crystal	space group	case	theory	remark	result	measured
Rh2Ge3Te3	R-3	-	r²SCAN	-	magnetic moment per atom 0.00 μB/atom	-
terbium silver telluride TbAgTe2	P212121	temperature: 300	Boltzmann equation in r2SCAN	-	κl,avg at room temperature (r²SCAN) 0.75 W/(m K); κ_lat along the lowest-conductivity axis (T = 300 K, BTE, r²SCAN) 0.71 W/(m K); r2SCAN Boltzmann-transport lattice thermal conductivity anisotropy (highest/lowest direction) at room temperature 1.08; average frequency-normalised phonon linewidth at room temperature (Boltzmann transport, r2SCAN) 6.4 %; r2SCAN BTE coherent share of κ_lat at room temperature 26 %	-
Th-Hf-W-Al compound ThHf2W2Al18	Fd-3m	-	r²SCAN	-	density 6.18 g/cm^3; energy relative to competing phases 53 meV per atom; E_coh 4.58 eV atom⁻¹; density of states at the Fermi level 0.52 per eV per atom	-
magnesium nickel platinum oxide Mg4Ni2PtO8	I4/mmm	-	r²SCAN	-	largest local moment 1.58 μB; Js 0.00 T; FM stabilisation energy against the most favourable competing order -177 meV per magnetic atom	-
cesium potassium hafnium chloride CsKHfCl6	P-43m	-	r²SCAN	-	highest Γ-point phonon frequency without LO–TO splitting 334 cm-1; dominant Raman peak position (120–400 cm⁻¹ window) 164 cm-1; differential Raman cross-section per unit volume of the most intense peak between 120 and 400 cm⁻¹ 177.8 10⁻⁹ per cm and steradian; total Raman scattering efficiency in the 120–400 cm⁻¹ range (excluding LO modes) 291.8 10⁻⁹ per cm and steradian; integrated intensity of the strongest Raman peak between 120 and 400 cm⁻¹ relative to the whole spectrum 55 %	-
strontium lead telluride SrPb3Te4	Pm-3m	-	PBEsol	-	electron effective mass m* 0.13 m0	-
sodium molybdenum fluoride NaMoF4	P-1	-	r²SCAN	-	density 4.10 g/cm^3; energy relative to competing phases 8 meV per atom; E_coh 4.45 eV atom⁻¹	-
cesium sodium thallium fluoride Cs2NaTlF6	Fm-3m	-	HSE06	-	magnetic moment per atom 0.00 μB/atom	-
potassium enneahydridorhenate (K2ReH9)	P-62m	-	r²SCAN	-	hydrostatic piezoelectric strain constant 0.0 pC/N; largest shear component of the piezoelectric tensor dij 16.8 pC/N; maximum thickness-shear mode (TSM) coupling k² 4.0 %	-
Hf2CSe	P63/mmc	-	r²SCAN	-	formation energy from the elements -1.31 eV atom⁻¹	-
CdPb2S2Se	P-3m1	-	PET-OMAD-S (machine-learned potential)	-	VRH shear modulus G 22.87 GPa; VRH Young's modulus 60.79 GPa; elastic modulus C11 82.98 GPa; elastic modulus C12 45.97 GPa; elastic modulus C13 47.29 GPa; elastic modulus C33 87.03 GPa	-
copper indium iodide CuIn3I4	I-43m	-	r2SCAN+rVV10	-	volume 34.1 A^3/atom	-
Au	Im-3m	-	PET-OMAD-S (machine-learned potential)	-	volume 17.0 A^3/atom	Au (Fm-3m): volume 16.88 Å³/atom (293 K, diffraction)
Na2HgO2	I4/mmm	-	PET-OMAD-S (machine-learned potential)	-	volume 15.4 A^3/atom	volume 15.49 Å³/atom (diffraction)
thallium cadmium fluoride Tl2CdF4	I4/mmm	-	HSEsol	-	volume 18.1 A^3/atom	-
Al2GaPSb2	P3m1	on the lattice of GaAl2PAs2	LDA	-	DOS within ~0.2 eV of EF 0.054 states/eV per atom	-
SrCd	Pm-3m	+1.12% shear strain between [001] and [110]	PBEsol	-	DOS within ~0.2 eV of EF 0.683 states/eV per atom; ⟨vF⟩ 5.764 10⁵ m/s; energy relative to the unstrained structure 0.264 meV per atom; τ 0.246 GPa	-
B2 ScCu	Pm-3m	-	r²SCAN	-	unit-cell edge length a 3.242 angstrom; density 5.289 g/cm^3; mean NN distance 2.807 angstrom; average bond length from Cu to its 8 closest atoms 2.807 angstrom	a = 3.256 Å (CsCl type, 298 K)
titanium cadmium carbide Ti3CdC	Pm-3m	-	PBEsol	-	volume 14.7 A^3/atom	-
sphalerite (zinc monosulfide)	-	-	r²SCAN	-	electron effective mass m* 0.20 m0	electron mass 0.34 m_e (zincblende, average mass at zone centre)
CuTaO3	R-3c	-	HSE06	-	calculated E_gap 2.10 eV	band gap 2.23 eV (powder, diffuse reflectance)
cubic aluminium antimonide	-	-	PBEsol	-	bulk modulus K 54 GPa	bulk modulus 57.3 GPa (4-coordinated)
lithium copper oxide Li3CuO3	P42/mnm	-	HSE06	-	calculated Eg (direct) 3.08 eV	-
potassium tantalum telluride K3TaTe4	Cmc21	-	PBE	-	volume 41.0 A^3/atom	-
1T-TaS2	P-3m1	sheet, 4 layers	PBE+D3(BJ)	-	energy of cleavage 0.62 J/m^2	-
NaCl-type lanthanum monoselenide	-	-	r2SCAN+rVV10	-	mean linear thermal expansion coefficient at room temperature within the full quasi-harmonic approximation (r2SCAN) 10.7 ppm/°C; fraction of the positive thermal expansion cancelled by negative-Grüneisen phonons at room temperature (r2SCAN) 1 %	-
cesium hexaiodotellurate(IV) (Cs2TeI6)	Fm-3m	-	HSE06@PBE	-	calculated lowest direct bandgap 2.251 eV	-
Ge2H7Cl3	P1	-	r2SCAN+D4	-	volume 18.3 A^3/atom	-
zinc manganese oxide ZnMn4O5	I-4	-	PBE+U	-	largest local moment 4.04 μB; Js 0.00 T; FM stabilisation energy against the most favourable competing order -111 meV per magnetic atom	-
cesium lead tin oxide Cs2Pb2Sn2O7	P-3m1	-	r2SCAN+rVV10	-	formation energy from the elements -1.61 eV atom⁻¹	-
Gd-Fe-Ga-Al compound GdFe4Ga2Al6	Immm	transition: Curie	the spins' linear response (PBE+U, then linear spin waves)	-	spin-wave bandwidth (linear response) 602 meV	-
WS2, doped with 10^20.3 cm⁻³ Nb, grown at 1100 °C with anion share 0.76	-	-	r2SCAN	an upper limit	log10 of the compensating charge density in cm⁻³ 12	-